Task: estimate the HSE06 hybrid DFT result for Cs2TeI2Br4 (I4/mmm).
Answer: computed band gap 1.93 eV
Experiment gives Cs2TeI2Br4 (alloy, Fm-3m) an optical gap of 1.73 eV (300 K, UV-visible absorption onset).

Task: estimate the HSE06+D3 result for tetragonal At2Mg (P42/nmc).
Answer: computed band gap 3.08 eV

Q: What does HSE06+D3 give for rhombohedral Po3SbSc (R3m) (remark: without spin-orbit coupling)?
A: The computed band gap is 0.22 eV.

Task: estimate the HSE06 hybrid DFT result for monoclinic EuGa2O12Se4 (P2/m).
Answer: computed band gap 2.25 eV

Q: What does BEEF-vdW give for triclinic Bi4O7 (P-1) (ε_biax = +2% in the (001) plane)?
A: The computed band gap is 1.27 eV.
As measured, unstrained Bi4O7 (P-1) has a band gap of 1.82 eV (powder, UV-vis diffuse reflectance).

Task: estimate the HSE06 hybrid DFT result for CaO2 (C2/c) (+1% uniaxial strain along [010]).
Answer: computed band gap 5.31 eV

Task: estimate the r2SCAN meta-GGA result for rhombohedral GaLi4O8Rh3 (R-3m).
Answer: computed band gap 1.86 eV

Q: What does HSE06 hybrid DFT give for hexagonal BO3RbSr (P63/mmc)?
A: The computed band gap is 4.84 eV.

Task: estimate the CAM-B3LYP result for marcasite-type osmium diphosphide (at the r2SCAN geometry).
Answer: computed band gap 3.86 eV
When OsP2 (Pnnm) is measured, the band gap is 1.2 eV (C18).

Q: What does HSE06 hybrid DFT give for Tl2MnHf2S6 (C2/m)?
A: The computed band gap is 2.06 eV.

Q: What does HSE06 hybrid DFT give for Ca2NiCu (Amm2)?
A: The computed band gap is 0.00 eV.

Task: estimate the r2SCAN meta-GGA result for tetragonal Al3As4Ga (P-4m2).
Answer: computed band gap 1.80 eV
Experiment gives Ga0.25Al0.75As (alloy, F-43m) a band gap of 2.0 eV (300 K, indirect, Schottky barrier photoresponse).

Q: What does HSE06 hybrid DFT give for C8H6ClF3N2O4 (P-1)?
A: The computed band gap is 4.25 eV.

Task: estimate the DFT-LDA result for trigonal Al2InN3 (P3m1) (uniaxial [0001] strain of -1.5%).
Answer: computed band gap 1.37 eV

Task: estimate the HISS+SOC result for tetragonal AgAlBaGe2 (I-4m2).
Answer: computed band gap 0.00 eV

Task: estimate the r2SCAN meta-GGA result for hexagonal Al5W (P6322).
Answer: computed band gap 0.00 eV